Calculated properties

Calculations on AlSiP (P3m1) (uniaxial [0001] strain of -3%) with PET-OMAD-S (machine-learned potential) yield an average volume per atom of 20.1 Å^3/atom. Calculations on ordered Ta0.625Nb0.375N (Amm2) with WC yield an average volume per atom of 10.5 Å^3/atom. With r2SCAN meta-GGA, we obtain for Ti2ZrH4 (I4_1/a) an average volume per atom of 9.2 Å^3/atom. Calculations on CuAmS2 (P21/c) with r2SCAN meta-GGA yield an average volume per atom of 19.4 Å^3/atom. Calculations on VCsN2 (Fd-3m) (uniaxial [110] strain of -1%) with PET-OMat-S+D3(BJ) (machine-learned potential) yield an average volume per atom of 18.1 Å^3/atom. Calculations on MgCaSrF6 (P-31c) with r2SCAN meta-GGA yield an average volume per atom of 15.2 Å^3/atom. With r²SCAN+SOC, we obtain for CuLaSb2 (P4/nmm) an average volume per atom of 25.1 Å^3/atom. With r2SCAN meta-GGA, we obtain for W5Ta (Cmmm) an average volume per atom of 16.2 Å^3/atom. With r2SCAN meta-GGA, we obtain for GdRu4Sn6 (I-42m) an average volume per atom of 21.1 Å^3/atom. With r2SCAN meta-GGA, we obtain for Ta2CaK2O7 (I4/mmm) an average volume per atom of 14.1 Å^3/atom. With BLYP, we obtain for KIn(TeO3)2 (Pnma) an average volume per atom of 18.5 Å^3/atom. When KIn(TeO3)2 (Pnma) is measured, the volume is 16.01 Å³/atom (298 K, diffraction). With r²SCAN+rVV10, we obtain for Cd2HgCl6 (C2/m) an average volume per atom of 24.9 Å^3/atom. Calculations on Y5Si4 (Cmce) with r2SCAN meta-GGA yield an average volume per atom of 23.8 Å^3/atom. Calculations on InPtBa2O6 (Fm-3m) with r2SCAN meta-GGA yield an average volume per atom of 14.0 Å^3/atom. With r²SCANh, we obtain for ε-iron monosilicide (P2_13) an average volume per atom of 11.1 Å^3/atom. With WC, we obtain for Si (Ia-3) (at 4.5 GPa) an average volume per atom of 17.5 Å^3/atom. When Si (Ia-3) at ambient pressure is measured, the volume is 18.26 Å³/atom (diffraction). Calculations on OsRu8As6 (R-3) with r2SCAN meta-GGA yield an average volume per atom of 15.3 Å^3/atom. Calculations on VNpBa2O6 (C2/m) with r²SCAN+U yield an average volume per atom of 14.6 Å^3/atom. Calculations on palmierite-type barium orthovanadate with revTPSS yield an average volume per atom of 15.8 Å^3/atom. Measurements on it find a volume of 15.88 Å³/atom (diffraction). With r2SCAN meta-GGA, we obtain for Sn4Au2La3 (C2/m) an average volume per atom of 28.1 Å^3/atom. Calculations on HfSe3O9 (Cc) with r2SCAN meta-GGA yield an average volume per atom of 15.9 Å^3/atom. With r2SCAN meta-GGA, we obtain for Ba3Pd3Zn2 (Cmcm) an average volume per atom of 26.5 Å^3/atom. With HSE06 hybrid DFT, we obtain for GaAl3InCuO8 (R3m) (-1% equibiaxial strain in (0001)) an average volume per atom of 10.0 Å^3/atom. Calculations on Cs2PbBr2F2 (I4/mmm) with r²SCAN+rVV10 yield an average volume per atom of 30.5 Å^3/atom. Calculations on LuAg4 (I4/m) with DFT (PBEsol) yield an average volume per atom of 18.0 Å^3/atom. Experiment gives it a volume of 18.50 Å³/atom (diffraction). Calculations on AgSn5Sb4 (I4/mmm) with PET-OMat-S (machine-learned potential) yield an average volume per atom of 28.8 Å^3/atom. Calculations on NpSrTl2S4 (P2/m) with r²SCAN+rVV10 yield an average volume per atom of 27.6 Å^3/atom. With r2SCAN meta-GGA, we obtain for InPd5Y12 (Immm) an average volume per atom of 26.5 Å^3/atom. With HSE06 hybrid DFT, we obtain for CuGe2Bi3 (Imm2) an average volume per atom of 30.9 Å^3/atom. Calculations on Rb4EuBr6 (R-3c) with r²SCAN+rVV10 yield an average volume per atom of 37.5 Å^3/atom. Calculations on pyrochlore neodymium zirconate with r2SCAN meta-GGA yield an average volume per atom of 14.0 Å^3/atom. In the lab, it shows a volume of 13.86 Å³/atom (diffraction). With r2SCAN meta-GGA, we obtain for RuAgRb2F6 (Fm-3m) an average volume per atom of 16.6 Å^3/atom.